Calculated properties

compound	space group	case	theory	remark	result	observed
SrHg2Al2	I4/mmm	-	r²SCAN	-	total magnetic moment per atom 0.0 μB per atom	-
FeCoRuGe	P4/nmm, no. 129	-	r²SCAN	-	total magnetic moment per atom 1.3 μB per atom	FeCoRuGe (F-43m): saturation moment per atom = 1.25 μB (5 K, isothermal magnetisation)
K2WCl6	I4/mmm, no. 139	-	r2SCAN+U+rVV10	-	V/N 26 Å3/atom	-
Li4SeS	P4/mmm, no. 123	-	PET-OMAD-S (machine-learned potential)	-	isotropic shear modulus μ (Hill approximation) 27.97 GPa; E_VRH 67.27 GPa; highest zone-center phonon frequency of the computed cell 480.8 cm^-1; energy relative to the composition-weighted average of Li2S and Li2Se in their Fm-3m forms 6.001 meV atom⁻¹; Poisson's ratio from the Hill-averaged bulk and shear moduli 0.202; aggregate compressional wave velocity VP 5.632 km s⁻¹	-
CaRh2Sn	Fm-3m, no. 225	-	anisotropic Eliashberg theory in PBEsol	-	Tc (aniso. Eliashberg) 0.0 K	-
GaSb	-	biaxially strained by -2% in the (001) plane	PBEsol	-	isotropic shear modulus μ (Hill approximation) 31.33 GPa; E_VRH 79.63 GPa; strain energy 6.615 meV atom⁻¹; direction-averaged in-plane stress σip (positive for tension) -1.795 GPa; Poisson's ratio from the Hill-averaged bulk and shear moduli 0.271; aggregate compressional wave velocity VP 4.177 km s⁻¹	unstrained GaSb (F-43m): shear modulus = 34.2 GPa (isotropic average of measured elastic constants), longitudinal speed of sound = 4.26 km/s (298 K); unstrained GaSb (sphalerite, F-43m): Young's modulus = 76 GPa, Poisson's ratio = 0.3
Mo5Ge3C	P6_3/mcm, no. 193	-	PBEsol, quasi-harmonic to first order	-	average linear thermal expansion coefficient from 300 to 1000 K calculated with PBEsol 7.6 ppm/K; direction-averaged linear CTE at room temperature from PBEsol 6.9 ppm/K; thermodynamic Gruneisen parameter γth from PBEsol at room temperature 1.73; isochoric thermal pressure coefficient at room temperature calculated with the PBEsol functional 4.70 MPa/K	-
Ge2SbTe2	Cm, no. 8	-	HSE06	-	calculated VBM–CBM gap 0.3 eV	-
antifluorite K2Te	-	biaxially strained by -2% in the (001) plane	HSE06	-	calculated VBM–CBM gap 2.9 eV	-
TaReMoP3	P-6, no. 174	-	PBEsol	-	lowest optical phonon frequency at Γ (imaginary shown as negative) 132.8 cm^-1; phonon-limited in-plane resistivity ρab at room temperature 57.36 μΩ cm; c-axis resistivity due to electron-phonon scattering at room temperature 25.82 μΩ cm; electron mean free path at room temperature 7.485 nm	-
Th3Pd4	R-3, no. 148	-	r²SCAN	-	mass density 11.70 g/cm^3; energy relative to competing phases 10 meV atom⁻¹; E_coh per atom 5.71 eV per atom; DOS at the Fermi level 0.69 per eV per atom	-
β-AgI	P63mc	at 2 GPa	r²SCAN	-	V/N 33 Å3/atom	AgI (P63mc) at ambient pressure: volume = 34.03 Å³/atom (diffraction)
α-LiFeO2-type LiInO2	-	-	HSE06@PBE	-	calculated minimum direct band gap 4.032 eV	-
ScGaAlN3	I4mm, no. 107	-	PET-MAD-S 1.6 (machine-learned potential)	-	isotropic shear modulus μ (Hill approximation) 161.0 GPa; E_VRH 389.7 GPa; c11 471.8 GPa; c12 44.42 GPa; c13 153.6 GPa; c33 372.1 GPa	-
PtGe	P63/mmc	on the lattice of PtSn	PBEsol	without LO-TO splitting	highest-frequency Γ mode without LO–TO splitting 167 cm^-1	-
K2NbO3(OH)	Fdd2, no. 43	-	r²SCAN	-	total magnetic moment per atom 0.0 μB per atom	-
BaPb2F6	Pnma, no. 62	-	HSEsol	-	calculated VBM–CBM gap 5.6 eV	-
Ba2SeI2	R-3m	-	HSE06	-	calculated smallest direct gap 3.96 eV	-
SrAlSbTe	P3m1	-	r²SCAN	-	V/N 34 Å3/atom	-
Hf2Ni	I4/mcm, no. 140	-	PBEsol	-	phonon-limited resistivity along the most conductive direction at room temperature 104.38 μΩ cm; ratio of the resistivity along the least conductive direction to that along the most conductive 1.24; resistivity due to phonon scattering at 77 K, calculated with Ziman's formula 24.19 μΩ cm; phonon-limited temperature coefficient of resistivity α (300 K) 0.35 % per K; Drude transport lifetime τtr at room temperature 7.6 fs; PBEsol plasma energy 2.32 eV	-
ZrMoGe	I4/mmm	-	r²SCAN	-	modulus of rigidity (G) 48 GPa; elastic modulus 131 GPa	-
CuBS2	P-4m2	-	r2SCANh	-	formation energy per atom -0.4 eV per atom	-
Si2H4Cl3	P1, no. 1	-	r2SCAN+D4	-	mass density 1.60 g/cm^3	-
delafossite CuRhO2	R-3m	-	PET-OMAD-S (machine-learned potential)	-	lowest optical phonon frequency at Γ (imaginary shown as negative) 128.0 cm^-1	-
cubic CoGe	-	-	MACE-MPA-0 (machine-learned potential)	-	formation energy per atom -0.2 eV per atom	-
BaPbTi2O6	I4mm	-	PBE	-	mass density 6.28 g/cm^3; energy relative to competing phases 9 meV atom⁻¹; E_coh per atom 6.12 eV per atom	-
Na2CaHfF8	I-4	-	r²SCAN	-	mass density 4.45 g/cm^3; energy relative to competing phases 24 meV atom⁻¹; E_coh per atom 5.26 eV per atom	-
CoP2	P2_1/c, no. 14	-	r²SCAN	-	average sound velocity vm 5.63 km s⁻¹; max. P-wave velocity VP over all directions 9.37 km s⁻¹; lowest elastic wave velocity along any direction 3.88 km s⁻¹; polycrystalline acoustic impedance 43.1 MRayl; κ_min (Cahill, 300 K) 1.40 W/(m K)	-
Na4SSe	P4/mmm, no. 123	+2% (001) biaxial strain, out-of-plane dimension fixed	PBEsol	-	calculated VBM–CBM gap 2.1 eV	-
MgSnSb2	P-4m2, no. 115	-	r²SCAN	-	mass density 4.63 g/cm^3; energy relative to competing phases 27 meV atom⁻¹; E_coh per atom 2.70 eV per atom; DOS at the Fermi level 0.01 per eV per atom	-
LaNi2Ge2	P4/nmm, no. 129	-	r²SCAN	-	total magnetic moment per atom 0.0 μB per atom	-
SrBeSiO4	P63	-	r²SCAN	-	mass density 3.74 g/cm^3; energy relative to competing phases -3 meV atom⁻¹; E_coh per atom 6.28 eV per atom	-